With r2SCAN meta-GGA, we obtain for a cadmium-for-palladium substitution (Cd_{Pd}) in Pd-Al compound PdAl2 in Fm-3m, cubic (1-in-16 replacement) an a of 5.925 Å, an average distance from the dopant site to its 8 nearest neighbors of 2.720 Å and a relative change in mean atomic volume of 1.171 %. Calculations on ytterbium(II) chloride in Pbca, orthorhombic with revTPSS yield an a of 6.626 Å, a b of 12.931 Å and a c-axis lattice parameter of 6.906 Å. In experiments on it, a = 6.7, b = 13.18, c = 6.96 Å (diffraction, on the paper's own axes). Calculations on alpha-copper indium diselenide with vdW-DF2 yield an a of 6.056 Å and a c-axis lattice parameter of 12.202 Å. Experiment gives it a = 5.782 Å (chalcopyrite). Calculations on Sc2Ag2C in R-3m with r2SCAN meta-GGA yield an a of 3.290 Å, a c-axis lattice parameter of 27.69 Å, a density ρ of 6.097 g/cm^3, an average nearest-neighbour interatomic distance of 2.496 Å and a shortest interatomic distance of 2.264 Å. Calculations on C15 HfV2 in Fd-3m with optB88-vdW yield an a of 7.278 Å. Measurements on it find a = 7.388 Å (polycrystal, powder X-ray diffraction). With r2SCAN meta-GGA, we obtain for a cobalt-for-palladium substitution (Co_{Pd}) in niobium palladium silicide NbPdSi in Pnma, orthorhombic (1-in-8 replacement) an a of 6.429 Å, a b of 3.745 Å, a c-axis lattice parameter of 7.390 Å, an average distance from the dopant site to its 4 nearest neighbors of 2.350 Å and a relative change in mean atomic volume of -1.551 %. With r2SCAN meta-GGA, we obtain for Li2SO4·H2O in P2_1, monoclinic an a of 5.457 Å, a b of 4.822 Å, a c-axis lattice parameter of 8.134 Å and a ∠(a, c) of 107.04 degrees. Measurements on Li2SO4·H2O (P21) find a = 5.448, b = 4.834, c = 8.141 Å (single crystal, 90 K, single-crystal X-ray diffraction, on the paper's own axes). With DFT (PBEsol), we obtain for CdAg2GeS4 in I-42m, tetragonal an a of 5.578 Å, a c-axis lattice parameter of 11.48 Å, a density ρ of 4.919 g/cm^3 and an average nearest-neighbour interatomic distance of 2.348 Å. Experimentally, CdAg2GeS4 (orthorhombic, Pmn2_1, Pmn21) has a density of 4.8334 g/cm³ (X-ray density). With rVV10, we obtain for MnNb2S4Se2 in P3m1 (spins alternating (0001) planes) an a of 3.382 Å, a c-axis lattice parameter of 18.81 Å, a density ρ of 4.696 g/cm^3 and an average nearest-neighbour interatomic distance of 2.498 Å. Calculations on a lithium-for-silver substitution (Li_{Ag}) in Ag-Cu compound AgCu7 in Fmmm, orthorhombic (1-in-4 replacement) with r2SCAN meta-GGA yield an a of 5.161 Å, a b of 7.222 Å, a c-axis lattice parameter of 10.34 Å, an average distance from the dopant site to its 12 nearest neighbors of 2.552 Å and a relative change in mean atomic volume of -1.401 %. Calculations on the Mn-Ru-Ir compound MnRuIr4 in P2/m, monoclinic with DFT (PBEsol) yield an a of 4.627 Å, a b of 2.684 Å, a c-axis lattice parameter of 6.536 Å, a density ρ of 18.92 g/cm^3, an average nearest-neighbour interatomic distance of 2.616 Å and a β angle of the conventional unit cell of 90.25 degrees. With MS2, we obtain for Ag2CrO4 in Pnma an a of 10.002 Å, a b of 6.952 Å and a c-axis lattice parameter of 5.501 Å. In experiments on it, a = 10.065, b = 7.013, c = 5.538 Å (powder X-ray diffraction, on the paper's own axes). Calculations on Ba2Pt2Au2BiAsSb2 in Pm with r2SCAN meta-GGA yield an a of 4.875 Å, a b of 4.812 Å, a c-axis lattice parameter of 10.73 Å, a density ρ of 10.47 g/cm^3, an average nearest-neighbour interatomic distance of 2.811 Å and a β angle of the conventional unit cell of 90.47 degrees. With r2SCAN meta-GGA, we obtain for V4Pd in Fmmm (at 4 GPa) an a of 3.077 Å, a b of 4.253 Å, a c-axis lattice parameter of 20.34 Å, a density ρ of 7.743 g/cm^3, an average nearest-neighbour interatomic distance of 2.509 Å and a min. V–1NN distance of 2.480 Å. Calculations on B2 zirconium cobalt with HSE06 hybrid DFT yield an a of 3.242 Å. In the lab, ZrCo (Pm-3m) shows a = 3.181 Å (CsCl type). With r2SCAN+D3(BJ), we obtain for bismuthinite (bismuth sulfide) in Pnma, orthorhombic (under biaxial strain of -1.5% in the (100) plane) an a of 11.52 Å, a b of 3.922 Å, a c-axis lattice parameter of 10.90 Å, a density ρ of 6.932 g/cm^3, an average nearest-neighbour interatomic distance of 2.661 Å and a min. S–1NN distance of 2.623 Å. In the lab, Bi2S3 (Pnma) shows a = 11.354, b = 3.991, c = 11.188 Å (diffraction, on the paper's own axes). In the lab, unstrained Bi2S3 (bismuthinite, Pnma) shows a density of 6.78 g/cm³ (natural mineral). Calculations on YAl2Ga6 in P6/mmm with r2SCAN meta-GGA (remark: doubtful) yield an a of 7.816 Å and a c-axis lattice parameter of 3.110 Å. With DFT (PBEsol), we obtain for the Hf-Mn-Zn compound HfMn2Zn3 in P4/mmm, tetragonal an a of 3.045 Å, a c-axis lattice parameter of 9.344 Å, a density ρ of 9.288 g/cm^3 and an average nearest-neighbour interatomic distance of 2.618 Å. Calculations on a silver-for-cadmium substitution (Ag_{Cd}) in Ba-Pt-Cd compound BaPt2Cd4 in P4_2/mnm, tetragonal (1-in-16 replacement) with r2SCAN meta-GGA yield an a of 8.444 Å, a c-axis lattice parameter of 4.434 Å, an average distance from the dopant site to its 9 nearest neighbors of 2.954 Å and a relative change in mean atomic volume of -0.396 %. With r2SCAN meta-GGA, we obtain for In5PAs4 in Imm2 an a of 4.293 Å, a b of 21.46 Å, a c-axis lattice parameter of 6.062 Å, a density ρ of 5.381 g/cm^3 and an average nearest-neighbour interatomic distance of 2.611 Å. With r2SCAN meta-GGA, we obtain for As substituting for Si in LiAlSi in F-43m (1 in 16) an a of 5.918 Å, an average distance from the dopant site to its 8 nearest neighbors of 2.625 Å and a relative change in mean atomic volume of 0.000 %. Calculations on a calcium-for-potassium substitution (Ca_{K}) in rubidium potassium niobium oxide Rb2KNbO4 in I-42m, tetragonal (1-in-4 replacement) with r2SCAN meta-GGA yield an a of 5.507 Å, a c-axis lattice parameter of 12.09 Å and a relative change in mean atomic volume of -2.347 %. Calculations on Ag3AsS4 in Pmn21 with HSE06 hybrid DFT yield an a of 7.910 Å, a b of 6.990 Å, a c-axis lattice parameter of 6.654 Å, a density ρ of 4.755 g/cm^3, an average nearest-neighbour interatomic distance of 2.319 Å and a min. As–1NN distance of 2.175 Å. Experiment gives it a = 7.801, b = 6.973, c = 6.567 Å (diffraction, on the paper's own axes). With HSEsol, we obtain for alpha-VIr in Cmmm an a of 5.675 Å, a b of 6.682 Å and a c-axis lattice parameter of 2.800 Å. As measured, VIr (Cmmm) has a = 5.791, b = 6.756, c = 2.796 Å (diffraction, on the paper's own axes). With DFT (PBEsol), we obtain for Al8P6AsSb in Amm2 an a of 7.896 Å, a b of 7.891 Å and a c-axis lattice parameter of 11.15 Å. Calculations on the zirconium vanadium telluride ZrV2Te4 in C2/m, monoclinic with DFT (PBEsol) yield an a of 14.26 Å, a b of 3.843 Å, a c-axis lattice parameter of 6.896 Å, a density ρ of 7.025 g/cm^3, an average nearest-neighbour interatomic distance of 2.736 Å and a β angle of the conventional unit cell of 118.4 degrees. Calculations on a zirconium-for-hafnium substitution (Zr_{Hf}) in hafnium titanium niobium nitride HfTi3Nb2N6 in P4/mmm, tetragonal (1-in-4 replacement) with r2SCAN meta-GGA yield an a of 3.087 Å, a c-axis lattice parameter of 13.04 Å, an average distance from the dopant site to its 6 nearest neighbors of 2.227 Å and a relative change in mean atomic volume of 0.113 %. Calculations on K2TeBr4I2 in I4/m with r2SCAN meta-GGA yield an a of 7.635 Å, a c-axis lattice parameter of 11.55 Å, a density ρ of 3.843 g/cm^3, an average nearest-neighbour interatomic distance of 2.948 Å, a min. Br–1NN distance of 2.723 Å and a maximum first-shell bond length around bromine of 2.723 Å. With r2SCAN meta-GGA, we obtain for NiAs-type ScTe in P63/mmc an a of 4.165 Å, a c-axis lattice parameter of 6.870 Å, a density ρ of 5.551 g/cm^3, an average nearest-neighbour interatomic distance of 2.955 Å and an average bond length from Sc to its 6 closest atoms of 2.955 Å. When ScTe (P63/mmc) is measured, a = 4.12, c = 6.748 Å (NiAs type, 298 K) and the density is 5.65 g/cm³ (hexagonal, 298 K). With r2SCAN+rVV10, we obtain for C10H14FeN4O12 in P-1, triclinic (external pressure of 4 GPa) an a of 4.826 Å, a b of 7.315 Å, a c-axis lattice parameter of 9.172 Å, a density ρ of 2.308 g/cm^3, an average nearest-neighbour interatomic distance of 1.139 Å and a min. Fe–1NN distance of 2.001 Å. When C10H14FeN4O12 (P-1) is measured, a = 5.036, b = 9.626, c = 8.128 Å (292 K, X-ray diffraction, on the paper's own axes). With r2SCAN meta-GGA, we obtain for MnPdNi in P-6m2 an a of 4.176 Å, a c-axis lattice parameter of 2.666 Å, a density ρ of 9.073 g/cm^3, an average nearest-neighbour interatomic distance of 2.496 Å and an average bond length from Mn to its 11 closest atoms of 2.645 Å. With DFT (PBE), we obtain for the V-Co compound VCo3 in P6_3/mmc, hexagonal an a of 4.975 Å. When VCo3 (P63/mmc) is measured, a = 5.032, c = 12.27 Å (diffraction).